First-principles data

r²SCAN+rVV10 run on Rb₃AuBrCl [P2₁/m] finished: atomic volume = 38.6 Å³/atom
HSEsol run on Sr₇CdGa₁₆Te₁₆Se₁₆ [P2] finished: atomic volume = 29.2 Å³/atom
r²SCAN+U run on NiAs₂O₆ [P4₂/mnm] finished: net spin moment = 0.00 Bohr magnetons per atom
r²SCAN run on GdFeNi₄ [Pmma] finished: ΔHf = -0.26 eV/atom
r²SCAN+U run on Y2NiMnO6 [C2/m] finished: ΔE_hull = 54 meV/atom, calculated density = 5.92 g/cm3
HSE06 + spin-orbit coupling run on ilmenite-type CuVO3 [R-3] finished: relaxation-time-normalized electrical conductivity of the undoped crystal parallel to the a axis at 900 K = 0.0055 ×10¹⁸ per Ω m s, c-axis electrical conductivity per relaxation time σ/τ of the undoped material at 900 K = 0.0029 ×10¹⁸ per Ω m s
r²SCAN+rVV10 run on Sr2PdSb2 [C2/m] finished: calculated E_gap with SO coupling = 0.00 eV
r²SCAN + spin-orbit coupling run on FePt₄Au [P4/mmm] finished: orbital contribution to the Au magnetic moment with spins oriented along the c axis = 0.001 Bohr magnetons, orbital moment μL of Au for spins parallel to the a axis = 0.006 Bohr magnetons
HSE06 + spin-orbit coupling run on InGaAs₂ [I4̄2d], valence-band holes finished: thermopower at 600 K for a doping level of 1e+18 cm⁻³ = 544 μV/K, thermopower at 600 K for a doping level of 1e+19 cm⁻³ = 349 μV/K, thermopower at 600 K for a doping level of 1e+20 cm⁻³ = 175 μV/K, thermopower at 600 K for a doping level of 1e+21 cm⁻³ = 73 μV/K
r²SCAN+U run on ZnMo₂O₄ [Fd3̄m] finished: Mo quadrupolar coupling constant CQ (absolute value) = 0.450 MHz, highest Mo NQR frequency = 0.131 MHz, Vzz(O) = 3.00 ×10²¹ V/m², ηQ(O) = 0.04, O quadrupolar coupling constant CQ (absolute value) = 1.86 MHz, highest O NQR frequency = 0.557 MHz
r²SCAN+rVV10 run on La₂SbP [P4/mmm] finished: 400–700 nm absorption cross section per volume of a sphere in water in the small-particle limit = 11 μm²/μm³, 700–1350 nm absorption cross section per volume of a sphere in water in the small-particle limit = 4.8 μm²/μm³
PBEsol run on Ba₃Bi₂As₄ [C2/c] finished: atomic volume = 33.4 Å³/atom
r²SCAN run on CuAlSi [F4̄3m] finished: imaginary part of the interband dielectric function at 0.5 eV = 23, imaginary part of the interband dielectric function at 0.75 eV = 17, imaginary part of the interband dielectric function at 1 eV = 3.8, imaginary part of the interband dielectric function at 1.25 eV = 4.5, imaginary part of the interband dielectric function at 1.5 eV = 6.3, imaginary part of the interband dielectric function at 2 eV = 19
LDA run on Heusler TiCo₂Ga finished: atomic volume = 11.5 Å³/atom; vs experimental value: volume = 12.47 Å³/atom (diffraction)
time-dependent r²SCAN run on Mn₃Ga₂Al₂ [C2/m] finished: energy loss at the strongest EEL peak by time-dependent density functional theory = 17.2 eV
r²SCAN run on La₃N₂Br [P6₃/mmc] finished: ħω_p = 2.87 eV, square root of the mean-square Fermi velocity = 4.24 ×10⁵ m/s, interconnect figure of merit ρλ = 26.1 ×10⁻¹⁶ Ω m², lowest free-carrier plasma energy = 0.61 eV, plasma frequency along the direction where it is highest = 3.48 eV, ρλ product along the best axis = 17.7 ×10⁻¹⁶ Ω m²
r²SCAN with HSE06 band edges run on Bi₂P₄O₁₃ [C2/c], Li in an interstitial position (Liᵢ), in the growth environment that most promotes this defect finished: defect formation energy at the valence band maximum (q = +1) = -2.56 eV, defect formation energy at the valence band maximum (q = 0) = 2.22 eV
r²SCAN+U+rVV10 run on vanadium(III) bromide [P1̄], T/K = 600 finished: κ-weighted median phonon group velocity for transport along the most conductive direction = 1.5 km/s, median phonon scattering time for heat-carrying modes in the direction of best heat conduction = 4.0 ps
PET-OMAD-S (machine-learned potential) run on In₂GaBSb₂As₂ [Pmm2] finished: elastic Debye temperature θD = 241.6 K
r²SCAN+U+rVV10 run on ZnMnCl₄ [P2/m] finished: Vzz(Zn) = 0.69 ×10²¹ V/m², ηQ(Zn) = 0.17, Zn quadrupolar coupling constant CQ (absolute value) = 2.04 MHz, highest Zn NQR frequency = 0.607 MHz, Vzz(Mn) = 0.93 ×10²¹ V/m², ηQ(Mn) = 0.46
r²SCAN run on Cu2AuInS4 [I-42m] finished: bare conduction-electron plasma energy Ep = 3.34 eV, smallest principal Drude plasma energy ħω_p = 3.09 eV, first (lowest) plasmon energy = 1.86 eV, width of the transparent window on the high-energy side of the plasmon = 0.63 eV, solar absorptance of an opaque sample = 55 %, VLT (10 nm film) = 91 %
r²SCAN+U run on Na₂CaNiF₆ [P2₁/c] finished: electron effective mass m* = 28.00 m₀
r²SCAN + spin-orbit coupling run on As₂Se₂S [R3̄m] (remark: The undoped crystal's own electrons and holes change the coefficient by 10 μV/K or more up to 10¹⁸ per cm³ at 600 K and up to 10¹⁹ at 900 K, and the second set's often at heavier doping and lower temperature too. Those values hang on the gap, and on giving electrons and holes the same relaxation time. r2SCAN usually makes a gap too narrow. HSE06 gives these bands a gap of 0.80 eV) finished: intrinsic Seebeck coefficient at room temperature = -330 μV/K, intrinsic Seebeck coefficient at 600 K = -101 μV/K, intrinsic Seebeck coefficient at 900 K = -61 μV/K
r²SCAN run on FeCo₄Al₃ [P4/mmm] finished: bulk modulus B = 191 GPa